At the r²SCAN+rVV10 level, Br3 Cl4 Nb3 Te1 (No. 156) shows a calculated direct gap E_g^dir of 0.84 eV.

According to r²SCAN+U, ZnMoO2 (P42/mmc) has a calculated direct gap E_g^dir of 2.08 eV.

According to DFT-HSE06, Co1 Te4 Y5 (No. 87) has a calculated direct gap E_g^dir of 0.59 eV and a calculated SOC-corrected band gap of 0.49 eV.

At the DFT-HSE06 level, Y2ZnO4 (C2/m) shows a calculated direct gap E_g^dir of 4.63 eV and a calculated SOC-corrected band gap of 4.62 eV.

According to DFT-HSE06, Li1 Na1 S1 (No. 129) has a calculated direct gap E_g^dir of 4.21 eV and a calculated SOC-corrected band gap of 4.18 eV.

At the DFT-HSE06 level, Na2TiSi4O11·2H2O (P4212) shows a calculated direct gap E_g^dir of 6.26 eV and a calculated SOC-corrected band gap of 6.24 eV.

At the DFT-HSE06 level, Ba1 Ca1 O9 P2 V1 (No. 14) shows a calculated direct gap E_g^dir of 4.03 eV.

At the DFT-HSE06 level, beta-BeCl2 shows a calculated direct gap E_g^dir of 7.82 eV and a calculated SOC-corrected band gap of 7.81 eV.

At the r²SCAN+rVV10 level, half-Heusler TaIrGe shows a calculated direct gap E_g^dir of 2.00 eV.

According to DD-RSH-CAM with spin-orbit coupling, Cs3 Cu2 I5 (No. 62) (on the r2SCAN+rVV10 structure) has a calculated direct gap E_g^dir of 5.28 eV. Measurements on it find an optical gap of 4.25 eV (as the lowest-energy peak, at 10 K, by photoluminescence excitation spectroscopy, on a single crystal).

According to DFT-HSE06, Mg1 O7 P2 Sn1 (No. 14) has a calculated direct gap E_g^dir of 4.87 eV, a calculated SOC-corrected band gap of 4.73 eV and a calculated direct band gap with SOC of 4.84 eV.

At the DFT-HSE06 level, B12 C1 Na1 P1 (No. 46) shows a calculated direct gap E_g^dir of 3.83 eV and a calculated SOC-corrected band gap of 3.40 eV.

At the DFT-r2SCAN level, Cd1 La1 O4 Sc1 (No. 62) shows a calculated direct gap E_g^dir of 3.72 eV.

At the DFT-HSE06 level, Cs3 S6 Sm2 Tb1 (No. 12) (remark: 4f levels left out) shows a calculated direct gap E_g^dir of 3.30 eV.

At the DFT-HSE06 level, Nb1 O7 Y3 (No. 2) shows a calculated direct gap E_g^dir of 4.48 eV and a calculated SOC-corrected band gap of 4.46 eV.

According to HSE06+D3, SnO2 (Pbca) has a calculated direct gap E_g^dir of 2.81 eV and a volumetric mass density of 7.84 g/cm3. Experimentally, SnO2 (cassiterite, P42/mnm) has a density of 6.9 g/cm³ (specific gravity). Experimentally, SnO2 (rutile, P42/mnm) has a band gap of 3.5 eV.

According to DFT-HSE06, F5 Ni1 Y1 (No. 15) has a calculated direct gap E_g^dir of 6.41 eV.

According to DFT-HSE06, F7 K3 U1 (No. 88) has a calculated direct gap E_g^dir of 3.77 eV.

According to DFT-HSE06, calcium ferrite (CaFe2O4) has a calculated direct gap E_g^dir of 2.88 eV. Measurements on it find a band gap of 1.9 eV (p-type).

According to DFT-HSE06, Na3 Np2 Sc1 Se6 (No. 12) has a calculated direct gap E_g^dir of 1.70 eV.

At the DFT-HSE06 level, Al2 As6 Ba5 (No. 55) shows a calculated direct gap E_g^dir of 0.66 eV and a calculated SOC-corrected band gap of 0.64 eV.

At the DFT-HSE06 level, HfSiOTe3 (Cmmm) shows a calculated direct gap E_g^dir of 1.18 eV.

According to DFT-HSE06, GdCuO2 (P63/mmc) has a calculated direct gap E_g^dir of 4.03 eV.

At the DFT-HSE06 level, At2 Br5 Ca2 Cs3 (No. 139) shows a calculated direct gap E_g^dir of 4.66 eV, a calculated SOC-corrected band gap of 3.81 eV and a calculated direct band gap with SOC of 3.81 eV.

At the DFT-HSE06 level, Mg2TeO5 (Cmcm) shows a calculated direct gap E_g^dir of 4.31 eV, a volumetric mass density of 4.38 g/cm3 and a formation energy with respect to competing phases of 32 meV atom⁻¹.

According to r²SCAN+rVV10, Ag2 Cu2 S4 Ti1 (No. 121) has a calculated direct gap E_g^dir of 1.94 eV.

At the r²SCAN+rVV10 level, Cl4 Cs2 Cu1 Li1 (No. 70) shows a calculated direct gap E_g^dir of 3.09 eV.

At the DFT-r2SCAN level, O4 Ru2 Sr1 (No. 131) shows a calculated direct gap E_g^dir of 0.30 eV.

At the DFT-HSE06 level, CaNiRuO6 (C2) shows a calculated direct gap E_g^dir of 1.29 eV.

At the GW (G0W0@HSE06) level, S8 V5 (No. 12) shows a calculated direct gap E_g^dir of 1.07 eV, a calculated SOC-corrected band gap of 0.95 eV, a quasiparticle residue at the top of the valence band of 0.72 and a quasiparticle weight at the conduction band minimum of 0.71.

According to DFT-HSE06, Cu2 Li2 Pu1 S4 (No. 12) has a calculated direct gap E_g^dir of 1.04 eV.

At the DFT-HSE06 level, Cd1 Cl4 Mn1 (No. 166) shows a calculated direct gap E_g^dir of 4.48 eV.